{"compound": "InBr₃", "space_group": "C2/m, No. 12", "method": "r2SCAN+rVV10", "Fröhlich electron–LO-phonon coupling constant α for the conduction band": 1.85, "Eb of the large electron polaron [meV]": 39.5, "large-polaron binding energy Ep (holes) [meV]": 88.8, "average LO phonon energy [meV]": 21, "static relative permittivity εs entering the polaron model": 7.0}
{"compound": "ZrIrSi", "space_group": "Pnma, No. 62", "method": "r2SCAN", "V/N [Å3/atom]": 16}
{"compound": "LaGaO₃", "space_group": "Imma, No. 74", "method": "r2SCAN+rVV10", "crystallographic density Dx [g/cm^3]": 7.29, "atomisation energy per atom [eV atom⁻¹]": 6.21, "expt.": "LaGaO3 (perovskite, Pnma): density 7.208 g/cm³ (from unit-cell volume)"}
{"compound": "nickeline (NiAs)", "space_group": "P63/mmc", "system": "+1% biaxial strain in the (11-20) plane", "method": "LDA", "DOS within ~0.2 eV of EF [states/eV per atom]": 0.549, "average Fermi velocity [10⁵ m/s]": 5.724, "energy relative to the unstrained structure [meV/atom]": 1.710, "average in-plane stress (tensile positive) [GPa]": 1.931}
{"compound": "VO", "space_group": "Pm-3m", "method": "r2SCAN+U+rVV10", "maximum local magnetic moment [μ_B]": 1.43, "saturation magnetization [T]": 0.00, "unsigned degree of spin polarisation at EF [%]": 0.0}
{"compound": "GaAlO₃", "system": "Hg(Ga) defect in a sheet, 1 in 7", "method": "PBEsol+D3(BJ)", "total spin moment ms of the cell [μ_B]": 1, "maximum local spin moment [μ_B]": 0.094}
{"compound": "zinc blende InP", "space_group": "F4̄3m, No. 216", "system": "+1.2% uniaxial strain along [111]", "method": "GFN1-xTB (tight binding)", "V/N [Å3/atom]": 27, "expt.": "unstrained InP (F-43m): volume 25.03 Å³/atom (diffraction)"}
{"compound": "Na3H5O2(SO4)2", "space_group": "P-1", "method": "PBE", "crystallographic density Dx [g/cm^3]": 1.74, "E_hull (compound itself excluded from the hull) [meV/atom]": 30, "atomisation energy per atom [eV atom⁻¹]": 4.04}